{"formula": "Hf2NiRuSb2", "sg": "I-42d, no. 122", "xc": "r2SCAN", "remark": "without LO-TO splitting", "highest optical phonon frequency at Γ [cm^-1]": 231}
{"formula": "MgScSi2", "sg": "P4/mmm, no. 123", "xc": "PBEsol", "remark": "without LO-TO splitting", "highest optical phonon frequency at Γ [cm^-1]": 327}
{"formula": "Ca3Sn", "sg": "Pm-3m, no. 221", "xc": "r2SCAN", "remark": "without LO-TO splitting", "highest optical phonon frequency at Γ [cm^-1]": 223}
{"formula": "SrBi2O6", "sg": "P-31m, no. 162", "xc": "r2SCAN", "remark": "without LO-TO splitting", "highest optical phonon frequency at Γ [cm^-1]": 577}
{"formula": "InGaSSe2", "sg": "Cc, no. 9", "case": "-0.5% biaxial strain parallel to (010)", "xc": "r2SCAN", "remark": "without LO-TO splitting", "highest optical phonon frequency at Γ [cm^-1]": 381}
{"formula": "NbIr7", "sg": "Fm-3m, no. 225", "xc": "PBEsol", "remark": "without LO-TO splitting", "highest optical phonon frequency at Γ [cm^-1]": 200}
{"formula": "ilmenite-type MgTiO3", "xc": "PBEsol, harmonic, on the crystal relaxed again in that", "remark": "without LO-TO splitting", "highest optical phonon frequency at Γ [cm^-1]": 702, "observed": "highest zone-centre phonon 714 cm⁻¹ (powder, 293 K, Raman spectroscopy)"}
{"formula": "Rh4Bi4Se3S", "sg": "R3, no. 146", "case": "uniaxial strain ε = -0.8% along [11-20]", "xc": "PET-OMAD-S (machine-learned potential)", "remark": "without LO-TO splitting", "highest optical phonon frequency at Γ [cm^-1]": 286}
{"formula": "Hf2Co3Al", "sg": "Cmmm, no. 65", "xc": "PBEsol", "remark": "without LO-TO splitting", "highest optical phonon frequency at Γ [cm^-1]": 310}
{"formula": "HfNi2Cu", "sg": "I4/mmm, no. 139", "xc": "HSE06", "remark": "without LO-TO splitting", "highest optical phonon frequency at Γ [cm^-1]": 211}
{"formula": "SrPdNi", "sg": "Imma, no. 74", "xc": "HSE06", "remark": "without LO-TO splitting", "highest optical phonon frequency at Γ [cm^-1]": 195}
{"formula": "Cu3InC", "sg": "Pm-3m, no. 221", "xc": "PBEsol", "remark": "without LO-TO splitting", "highest optical phonon frequency at Γ [cm^-1]": 555}